* ordered Ca0.25Sr0.75S (P4/mmm, No. 123): r²SCAN V/N 26.6 Å^3/atom
* Sr2PbO4-type Cd2SnO4: vdW-DF3-opt2 V/N 12.8 Å^3/atom [lab value: volume = 12.51 Å³/atom (diffraction)]
* TaVC2 (R-3m, No. 166): PBEsol magnetic moment 0.00 μB per atom
* BaCuNiGa (R3m, No. 160): HSE06 V/N 22.4 Å^3/atom
* ZrTa2Nb (P4/mmm, No. 123): r²SCAN ε2 at 3 eV excluding the intraband (Drude) term 15, ε2 at 5 eV excluding the intraband (Drude) term 21
* Sc3Bi2AgSe8 (R3m, No. 160): HSE06 formation energy per atom -1.19 eV atom⁻¹
* Ba2CaSn6 (P-3m1, No. 164): r²SCAN Fermi-level density of states g(EF) in the presence of SOC 0.51 per eV per atom
* Sr2ZrTe4 (Pbam, No. 55): r2SCAN+rVV10 single-crystal elastic constant C44 20.8 GPa, single-crystal elastic constant C55 26.3 GPa, single-crystal elastic constant C66 20.8 GPa
* Ga4SnSb2Se (I-42m, No. 121), missing Se atom, in the growth limit that most favours this defect: r2SCAN+rVV10 with HSE06 band edges E_form at the VBM (q = +2) 2.18 eV, E_form at the VBM (q = +1) 2.40 eV, E_form at the VBM (q = 0) 1.93 eV, E_form at the VBM (q = -1) 2.56 eV, E_form at the VBM (q = -2) 2.74 eV
* BaCu(SeO3)2 (P21/c): r²SCAN B/G 1.85, speed of longitudinal sound waves 3.73 km/s, transverse sound velocity 2.09 km/s, Debye sound velocity vD 2.33 km/s, Debye temperature 277 K, lower limit of lattice thermal conductivity 0.70 W/m-K
* CaNi2Fe(PO4)3 (Imma, No. 74), T = 600 K: r2SCAN+U median free path of the heat carriers 11 nm, median speed of heat-carrying phonons 3.6 km/s, median lifetime of heat-carrying phonons 2.3 ps
* PtSe2(0001) [P-3m1]/NiSi(011) [Pnma]: r2SCAN+rVV10 work per unit area to separate the interface into two free surfaces 1.03 J m⁻², minimum interfacial distance 2.35 Å, ΔΦ (PtSe2 relative to NiSi) 0.220 eV
* NiCoO2 (R-3m, No. 166), (0001) biaxial strain, ε = +2.4%: HSE06 V/N 9.8 Å^3/atom
* C5H4N2O3Se2 (P-1), on the lattice of C5H4N2O3S2: r2SCAN+D3(BJ)-ATM electron band mass 2.33 m0
* Ba2AlZrS5 (Cmc2_1, No. 36): r2SCAN+rVV10 bare plasma frequency ωpl 1.56 eV, vF,rms 3.13 ×10⁵ m/s, ρ0 × λ 70.9 ×10⁻¹⁶ Ω m², ωp,min 0.14 eV, maximum plasma energy ħω_p 2.58 eV, ρλ along the most favorable axis 25.8 ×10⁻¹⁶ Ω m²
* GeS2 (P4_2/nmc, No. 137), Pt-on-Ge substitution, 1 in every 8 substituted: r2SCAN+D3(BJ) n(589 nm) 2.745, absorption index k at 589 nm 0.413, n(193 nm) 2.011
* MnO2 (Pnnm, No. 58), (001) biaxial strain, ε = +1%: PBEsol calculated VBM–CBM gap 0.00 eV [lab value: unstrained MnO2 (phase not stated): band gap = 0.25 eV]
* AuRhO2 (R-3m, No. 166): BLYP electron band mass 0.49 m0
* CaY2MoO6 (P1, No. 1): r2SCAN+U and HSE06 wavenumber of the most intense infrared band 414 1/cm, intensity of the strongest IR band 1759 km/mol, total infrared absorption intensity 9314 km/mol, highest polar longitudinal optical phonon frequency 684 1/cm
* C15H17AgN2O2S (P-1, No. 2): r2SCAN+rVV10 shifted to the HSE06 gap long-wavelength index of refraction 1.77, electronic contribution to the dielectric constant 3.14, n(589 nm) 1.81, long-wavelength birefringence 0.215, refractive-index anisotropy at 589 nm 0.241, Abbe number 25
* TaW4Mo5 (P4/mmm, No. 123): r²SCAN unscreened Drude plasma frequency ħω_p 6.69 eV, lowest bare plasma energy over all polarisations 6.23 eV, energy of the lowest plasmon mode 12.27 eV, plasmonic FOM (−Re ε/Im ε) at 633 nm 0.05, opaque-surface solar absorptance α_sol 36 %, T_vis of a 10 nm film 19 %
* WO3 (Pmn2_1, No. 31): r2SCAN+U formation energy per atom -2.19 eV atom⁻¹ [lab value: WO3 (P21/c): formation enthalpy = -843.4 kJ/mol, or -2.185 eV/atom]
* CaLa2Te4 (P2/m, No. 10), T = 600 K: r2SCAN+rVV10 phonon thermal conductivity along the a axis 0.94 W/m-K, b-axis lattice thermal conductivity 1.4 W/m-K, κ_lat (c axis) 1.2 W/m-K
* Cu3PS4 (I-42m, No. 121): r²SCAN (remark: signs depend on the cell's orientation) ionic Pockels coefficient r41 0.37 pm/V, ionic Pockels coefficient r63 0.00 pm/V